Experimental results

Experiment gives Pb2O (Pn-3m, Z = 2, diffraction) a unit cell volume of 155.7 Å³.
Experiments find that Pb2Br2CO3 (phosgenite type, P4/mbm, 32 atoms per cell) has a unit cell volume of 634.6 Å³.
Experiments find that Ca2ZnN2 (I4/mmm, Z = 2) has a unit cell volume of 162.6 Å³.
Experiments find that Nb (bcc, Im-3m, 2 atoms per cell) has a unit cell volume of 36.07 Å³.
Experiments find that ZnS (9R, R3m, 18 atoms per cell, hexagonal axes) has a unit cell volume of 354.9 Å³.
Experiment gives C7H6CuIN4 (C2, 76 atoms per cell, 200 K, diffraction) a unit cell volume of 940.3 Å³.
Experiments find that CoH6C2O6 (P21/c, 60 atoms per cell, 100 K, diffraction) has a unit cell volume of 566.5 Å³.
Experiment gives Pu31Pt20 (I4/mcm, 204 atoms per cell, diffraction) a unit cell volume of 4776 Å³.